First-principles data

As2 Ba1 Mn1 O1 Ti1 in Pmmm by HSE06 hybrid DFT (remark: doubtful) → atomic volume 20 Å^3/atom
F2 O1 Ru1 in Immm by r²SCAN+rVV10 → atomic volume 12 Å^3/atom
As2 Br3 Cd4 in Pa-3 by RPBE → atomic volume 32 Å^3/atom [measured: volume = 27.95 Å³/atom (150 K, diffraction)]
O4 V1 Y1 in I41/amd by HSE06 hybrid DFT → atomic volume 13 Å^3/atom [measured: volume = 13.28 Å³/atom (diffraction)]